At the rev-vdW-DF2 level, PbAuSiTe3 [C2/m, #12] shows a magnetic moment of 0.0 Bohr magnetons per atom. When FeSi (B20, P213) is measured, the bulk modulus is 184.7 GPa (powder, 300 K, X-ray diffraction in diamond anvil cell). According to r2SCAN+rVV10, B20 FeSi (no spin) has a bulk modulus of 249 GPa. According to PBE, Pd3AuH [Pm-3m, #221] has a D_calc of 12.96 g/cm³, an E_hull (compound itself excluded from the hull) of -19 meV per atom, an atomisation energy per atom of 3.38 eV/atom and a Fermi-level density of states of 0.74 per eV per atom. At the r2SCAN+rVV10 level, SnSi2O6 [C2/c, #15] shows a magnetic moment of 0.0 Bohr magnetons per atom. According to PBE, PbSb2O6-type SrSb2O6 [P-31m] has a calculated direct band gap of 3.065 eV. At the r2SCAN+rVV10 level, Li11Ta3O9F4 [Cm] shows a formation energy per atom of -2.7 eV/atom. Measurements on Hg2Br2 (tetragonal, I4/mmm) find a formation enthalpy of -206.9 kJ/mol. According to r2SCAN+rVV10, HgBr [P-3m1, #164] has a formation energy per atom of -0.4 eV/atom. At the r2SCAN level, Ca2MgP2 [Pmmn, #59] shows a D_calc of 2.37 g/cm³, an E_hull (compound itself excluded from the hull) of 66 meV per atom and an atomisation energy per atom of 3.71 eV/atom. According to PBEsol, ordered Cd0.5Zn0.5S0.5Se0.5 [Pmm2, #25] has a lattice parameter along the a axis of 3.997 Å, a cell parameter along the b axis of 4.047 Å and a unit cell dimension c of 5.776 Å. At the r2SCAN+rVV10 level, PaCBr [P4/nmm, #129] shows a D_calc of 8.67 g/cm³ and an atomisation energy per atom of 6.47 eV/atom. Experimentally, Li2O (Fm-3m) has a volume of 8.18 Å³/atom (diffraction). At the PBEsol level, Li2O [Fm-3m] shows an atomic volume of 8 A^3/atom. As measured, HgAl2Se4 (spinel, Fd-3m) has a density of 6.06 g/cm³ (metastable high-pressure phase, X-ray density). According to HSEsol, defect chalcopyrite HgAl2Se4 has a calculated Eg^dir of 2.43 eV, a D_calc of 5.38 g/cm³ and an E_hull (compound itself excluded from the hull) of -17 meV per atom. At the PBEsol level, ScAlN2 [P3m1] shows a frequency of the lowest Γ-point optical mode (negative values denote imaginary frequencies) of 114.0 cm⁻¹, an isotropic average of the lattice thermal conductivity tensor at 300 K of 59.17 W/m·K, a phonon thermal conductivity κph in the plane normal to c at 300 K of 71.00 W/m·K, a c-axis component of the lattice thermal conductivity tensor at 300 K of 35.51 W/m·K and an isotopically pure lattice thermal conductivity κ_pure at 300 K, averaged over x, y and z of 59.20 W/m·K. According to r2SCAN, Th2N2Te [I4/mmm, #139] (temperature: 300) has a maximum directional lattice thermal conductivity at 300 K from the Boltzmann transport equation with r2SCAN of 14.41 W/m·K, a lowest principal lattice thermal conductivity at 300 K from the phonon Boltzmann equation with r2SCAN force constants of 2.86 W/m·K, a ratio of maximum to minimum directional lattice thermal conductivity at 300 K from the Boltzmann transport equation with the r2SCAN functional of 5.04, a mean κ_lat at 300 K with no phonon–isotope scattering (r2SCAN phonon BTE) of 10.68 W/m·K, an average phonon linewidth-to-frequency ratio at 300 K from the Boltzmann transport equation with r2SCAN of 0.9 % and a wave-like tunneling fraction of the lattice thermal conductivity at 300 K from the Boltzmann transport equation with r2SCAN of 1 %. According to SevenNet-l3i5 (machine-learned potential), ZrVC2 [P4/mmm] has a bulk modulus of 234 GPa. At the r2SCAN level, ScMo2B4 [Immm, #71] shows an atomic volume of 10 A^3/atom. Experiment gives GeO2 (P42/mnm) a cohesive energy of 340.9 kcal/mol (rutile). According to AFQMC on cohesion (with the RPA's size correction), argutite (GeO2) has an AFQMC cohesive energy of 5.07 eV/atom and a relative correlation contribution to the cohesive energy of 44 %. According to r2SCAN+rVV10, Ga2Sb2Te5 [P3m1, #156] has a formation energy per atom of -0.2 eV/atom. At the r2SCAN+U level, Cs2CrCl4 [Cmce] shows an atomic volume of 32 A^3/atom. According to r2SCAN+U, MnZrNb2O8 [P2] has a D_calc of 5.34 g/cm³ and an E_hull (compound itself excluded from the hull) of 15 meV per atom. According to HSE06, Pb2CdBr6 [P-3, #147] has a calculated Eg^dir of 3.96 eV. When KVO3 (orthorhombic, Pbcm) is measured, the formation enthalpy is -1170 kJ/mol, or -2.425 eV/atom. According to r2SCAN, KVO3 [R-3] has a formation energy per atom of -2.5 eV/atom. At the HSE06@PBE level, Ga3PAs2 [P63mc, #186] (+1.6% biaxial strain in the (10-10) plane) shows a calculated E_gap of 1.3 eV. According to r2SCAN+rVV10, PbSn3S4 [Cmc21] has an atomic volume of 25 A^3/atom. According to PBE+D3(BJ), a two-dimensional crystal of NbMoSe4 [Pmma, #51] (3 layers) has a cleavage energy Ecl of 0.6 J/m^2. Experiment gives unstrained TiO2 (anatase, I41/amd) a smallest direct gap of 3.5 eV. According to B3LYP, TiO2(B) (+3.6% uniaxial strain along [010]) has a calculated direct band gap of 4.614 eV. According to PBE, tetragonal Nb4N3 has a N(E) within ~0.2 eV of EF of 0.384 states/eV per atom. According to r2SCAN+D4, Ge2Te3Br4 [P-3m1, #164] (remark: or more) has a maximum eigenvalue of the hole effective-mass tensor of 50 m_e. At the r2SCAN level, Lu3Pt [Pnma, #62] shows an atomic volume of 25 A^3/atom. At the r2SCAN level, Lu6Co7Ni5 [R-3m] (remark: the magnetic order is undecided) shows a magnetic moment of 0.5 Bohr magnetons per atom. According to LDA, Pt2CuAl [I-4m2, #119] has a formation energy per atom of -0.6 eV/atom. At the rev-vdW-DF2 level, PbSnBr4 [P21, #4] shows a D_calc of 5.45 g/cm³.